Calculated properties

With r2SCAN+rVV10, we obtain for NaGdS₂ in R3̄m a computed minimum direct band gap of 2.66 eV. Experimentally, NaGdS2 (R-3m) has a band gap of 3.76 eV (doped, band edge in photoluminescence excitation).
With hybrid DFT (HSE06), we obtain for K2NiO2 in I4/mmm a computed minimum direct band gap of 4.08 eV.
With DFT (r2SCAN), we obtain for PbCdO₃ in Pnma a computed minimum direct band gap of 0.18 eV.
With r2SCAN+U, we obtain for Sr₅Mn₃O₈ in F222 a computed minimum direct band gap of 2.70 eV.